DFT results

PET-OMat-S (machine-learned potential) predicts that cubic molybdenum (Mo) (space group Im-3m, cubic) (under biaxial strain of -0.8% in the (001) plane) has a volume of 16 Å³ per atom. In the lab, unstrained Mo (Im-3m) shows a volume of 15.58 Å³/atom (diffraction).

DFT (r2SCAN) gives monoclinic La2NiVO6 (space group P21/c, monoclinic) a volume of 12 Å³ per atom.

PBE+D3(BJ) gives rutile plumbic oxide a volume of 14 Å³ per atom. When PbO2 (P42/mnm) is measured, the volume is 13.88 Å³/atom (diffraction).

DFT (PBEsol) predicts that 2H delafossite silver aluminium oxide (under 4 GPa) has a volume of 11 Å³ per atom. In the lab, AgAlO2 (P63/mmc) at ambient pressure shows a volume of 11.09 Å³/atom (diffraction).

MACE-MPA-0 (machine-learned potential) predicts that tetragonal In2AlAs2Sb (space group I-4m2, tetragonal) has a volume of 29 Å³ per atom.

r2SCAN+rVV10 gives orthorhombic K2NiAs2 (space group Cmcm, orthorhombic) a volume of 26 Å³ per atom. Measurements on it find a volume of 26.32 Å³/atom (diffraction).

MACE-MPA-0 (machine-learned potential) predicts that hexagonal CaCu5 (space group P6/mmm, hexagonal) has a volume of 15 Å³ per atom.

r2SCAN+rVV10 predicts that monoclinic Li2Fe5S8 (space group P2, monoclinic) has a volume of 20 Å³ per atom.

DFT (LDA) gives trigonal TaSiC2 (space group P3m1, trigonal) a volume of 12 Å³ per atom.

r2SCANh gives orthorhombic manganese(II) chromate (MnCrO4) (space group Pca21, orthorhombic) a volume of 10 Å³ per atom. In experiments on MnCrO4 (Cmcm), the volume is 12.84 Å³/atom (298 K, diffraction).

r2SCAN+rVV10 predicts that monoclinic CsMoI4 (space group C2/m, monoclinic) has a volume of 43 Å³ per atom.

DFT (PBE) gives rhombohedral ordered Mg0.5Cd0.5S (space group R3m, rhombohedral) a volume of 24 Å³ per atom.

DFT (PBE) gives hexagonal UPdP (space group P63/mmc, hexagonal) a volume of 19 Å³ per atom.

DFT (PBEsol) predicts that hexagonal tungsten monocarbide (space group P-6m2, hexagonal) has a volume of 10 Å³ per atom. Experiment gives it a volume of 10.38 Å³/atom (300 K, diffraction).

DFT (PBE) predicts that tetragonal ordered Hf0.25Zr0.75O2 (space group I-42m, tetragonal) has a volume of 12 Å³ per atom.

DFT (r2SCAN) gives tetragonal BaPtGe3 (space group I4mm, tetragonal) a volume of 22 Å³ per atom. As measured, BaPtGe3 (I4mm) has a volume of 21.31 Å³/atom (293 K, diffraction).

DFT (r2SCAN) predicts that NiAs-type nickel bismuthide has a volume of 19 Å³ per atom.

DFT (r2SCAN) predicts that Ba2NiGe3 (space group P-62m) has a volume of 26 Å³ per atom.

r2SCAN+rVV10 gives vacancy-ordered double perovskite cesium hexabromostannate(IV) (space group Fm-3m, cubic) a volume of 35 Å³ per atom.

GFN1-xTB (tight binding) gives zinc-blende AlP (space group F-43m) (at 6 GPa) a volume of 20 Å³ per atom.

DFT (PBE) predicts that trigonal Pb2(BF4)F3 (space group P3, trigonal) has a volume of 20 Å³ per atom.

MS2 predicts that CaF2 (space group Fm-3m) has a volume of 14 Å³ per atom. As measured, CaF2 (Fm-3m) has a volume of 13.59 Å³/atom (diffraction).

DFT (PBEsol) predicts that cubic Sr3CdO4 (space group Pm-3m, cubic) has a volume of 16 Å³ per atom.

DFT (r2SCAN) predicts that orthorhombic Na2MgO2 (space group Pnma, orthorhombic) has a volume of 13 Å³ per atom.

DFT (r2SCAN) predicts that orthorhombic ScMgGe (space group Pnma, orthorhombic) has a volume of 20 Å³ per atom.

DFT (PBEsol) gives trigonal HfMoSi (space group P3m1, trigonal) a volume of 17 Å³ per atom.

DFT (r2SCAN) gives orthorhombic Li2Ga (space group Cmcm, orthorhombic) a volume of 15 Å³ per atom. In experiments on it, the volume is 15.83 Å³/atom (diffraction).

DFT (r2SCAN) predicts that L12 TiRh3 has a volume of 14 Å³ per atom. As measured, it has a volume of 13.96 Å³/atom (diffraction).

r2SCAN+rVV10 gives tetragonal CsZnP (space group P4/nmm, tetragonal) a volume of 26 Å³ per atom.

DFT (PBE) predicts that CsMgBr3 (space group P63/mmc) has a volume of 35 Å³ per atom.

DFT (PBEsol) predicts that ZrScRu2 (space group P4/mmm) has a volume of 16 Å³ per atom.

DFT (r2SCAN) gives Sr2(NO3)(OH)3 (space group P-62m) a volume of 11 Å³ per atom. When Sr2(NO3)(OH)3 (P-62m) is measured, the volume is 11.20 Å³/atom (293 K, diffraction).